Compound; Space group; Case; Functional; Atomic volume [A^3/atom]; measured
C10H14MgN4O8; #2; 3 GPa; HSE06+D3; 8.2; C10H14MgN4O8 (P-1) at ambient pressure: volume 9.69 Å³/atom (293 K, diffraction)
Mg3Hg2Se2Te3; #44; -; PBEsol; 31.4; -
La4RuGe3; #25; -; r²SCAN; 26.1; -
FeRh4ZnIn2; #123; -; r²SCAN; 14.9; -